Simulation summary

Crystal & Space group & System & Functional & Remark & Result & experiment \\
\hline
PdAu5Cd (112) & Cm & - & r2SCAN & on the second side of (112), nearest to Pd & ΔE‡_diss from H2(g) (r²SCAN) 0.21 eV; kinetic barrier to dissociation of surface-bound H2 with the r2SCAN meta-GGA 0.36 eV; transition-state energy ETS for dissociative adsorption of H2 (r²SCAN) 0.21 eV; r²SCAN co-adsorption energy of adjacent H2 fragments -0.08 eV & - \\
NaI & Fm-3m & at 1.5 GPa & PBEsol & - & bulk elastic modulus 25 GPa & NaI (Fm-3m) at ambient pressure: bulk modulus = 14.87 GPa (298 K, isothermal) \\
2H-aluminum monophosphide (11-20) & - & 5.8 Å thin film & MACE-MPA-0 (machine-learned potential) & - & surface energy per unit area 0.78 J m⁻² & - \\
TlFeSe2 & C2/m & - & r2SCAN & - & theoretical density 6.38 g/cc; E_coh per atom 3.44 eV/atom & - \\
hexagonal magnesium diboride & - & - & PBEsol & - & density of states within about 0.2 eV of the Fermi energy 0.233 states/eV per atom; mean magnitude of the group velocity on the Fermi surface 8.414 10⁵ m/s; direction-averaged ωp 7.116 eV; intraband plasma energy for polarisation parallel to the basal plane 7.266 eV; intraband plasma frequency ωp (E ∥ c) 6.807 eV; (ρλ)_avg over directions 8.965 10⁻¹⁶ Ω m² & plasma energy = 6.3 eV (roughly, along c, from the spectral weight below 1.7 eV, at room temperature, by ellipsometry and reflectivity, on a single crystal), plasma energy = 6.3 eV (in the basal plane, 295 K, ellipsometry and reflectivity) \\
BaMnO2 & Cmcm & - & r²SCAN+rVV10 & - & theoretical density 5.71 g/cc; E_coh per atom 5.28 eV/atom & - \\
Zr2Fe3Ni9P7 & P-6 & - & PBEsol & - & theoretical density 7.50 g/cc; DOS(EF) 0.62 per eV per atom & - \\
rock-salt ScS & Fm-3m & - & r2SCAN & - & electron-phonon coupling constant λ 0.916; mean free path le of conduction electrons at 300 K 2.599 nm & electron–phonon coupling constant = 0.61 (rocksalt, ceramic, by McMillan's formula, specific heat with McMillan formula) \\
antifluorite dilithium telluride & - & +1.2% [111] uniaxial strain & PBEsol & - & hole effective mass (harmonic mean over directions) 0.452 m0; VRH shear modulus G 18.63 GPa; VRH-averaged elastic modulus E 45.26 GPa; E_strained − E_unstrained 0.509 meV per atom; uniaxial stress (+ tensile, − compressive) 0.610 GPa & - \\
HfTiNbN3 & P3m1 & (0001) biaxial strain, ε = -2.4% & PBE & - & strain along the (0001) plane normal 2.409 % & - \\
Zr6CdZn & P4/mmm & - & PBEsol & - & theoretical density 7.16 g/cc; DOS(EF) 1.06 per eV per atom & - \\
LiBeB3N4 & Pm & - & r²SCANh & - & heat of formation -1.24 eV/atom & - \\
RbMn2AlO6 & Cm & - & r²SCAN+rVV10 & - & heat of formation -2.43 eV/atom & - \\
Cs2Mo3O10 & C2/c & - & r2SCAN & - & electronic dielectric constant 3.01; frequency of the lowest Γ-point optical mode 35 cm-1; highest phonon frequency at Γ with the non-analytical term correction 982 cm-1 & - \\
LuAsO4 & Cmcm & - & PBE & - & volume per atom 14.6 Å^3/atom & LuAsO4 (I41/amd): volume = 12.53 Å³/atom (diffraction) \\
Ba2CoReO6 & Fm-3m & - & r²SCAN+U & - & largest local moment 2.60 Bohr magnetons; μ0M 0.18 T; energy of the lowest non-ferromagnetic order relative to the ferromagnetic state 33 meV per magnetic atom & - \\
Al3PAs2 & Imm2 & - & HSE06 & - & theoretical lowest direct bandgap 2.294 eV & - \\
rubidium lead trifluoride (RbPbF3) & R3c & - & r2SCAN & - & theoretical density 5.66 g/cc; decomposition energy (negative if stable) 15 meV per atom; E_coh per atom 3.93 eV/atom & - \\
Pb2CrOsO6 & P4/mmm & - & r²SCAN+U & - & largest local moment 2.34 Bohr magnetons; μ0M 0.00 T; energy of the lowest non-ferromagnetic order relative to the ferromagnetic state -186 meV per magnetic atom & - \\
silver(I) tricyanomethanide (AgC4N3) & R-3c & - & r2SCAN & - & magnetic moment per atom 0.00 μ_B/atom & - \\
spinel ZnCr2S4 & Fd-3m & - & r2SCAN & - & largest local moment 2.77 Bohr magnetons; μ0M 0.56 T; energy of the lowest non-ferromagnetic order relative to the ferromagnetic state 1 meV per magnetic atom & saturation moment per atom = 0.8571 μB (single crystal, in a saturating field, 1.5 K, pulsed-field magnetisation) \\
lithium aluminum hexafluoride (Li3AlF6) & R3 & - & r2SCAN & - & heat of formation -3.47 eV/atom & Li3AlF6 (B): formation enthalpy = -808.7 kcal/mol (298 K) \\
Cr3TcRu5Ge3 & P3m1 & - & PBEsol & - & theoretical density 10.34 g/cc; DOS(EF) 0.62 per eV per atom & - \\
SiC: 4H-SiC with 3 C removed, structure 284ddf & - & - & PBEsol & - & ΔE vs. initial structure -0.77 eV & - \\